| Crystal | Symmetry | Method | Equilibrium volume V<sub>0</sub> from auxiliary-field QMC [Å³ per atom] | Bulk modulus K calculated with AFQMC [GPa] | measured |
|---|---|---|---|---|---|
| chalcopyrite silver aluminum selenide | - | AFQMC on the volume (with the RPA's size correction and r2SCAN's curve) | 24.32 | 61 | volume = 23.83 Å³/atom (diffraction) |
| MgW<sub>2</sub>MoN<sub>6</sub> | R3m | AFQMC on the volume (with the RPA's size correction and r2SCAN's curve) | 9.54 | 323 | - |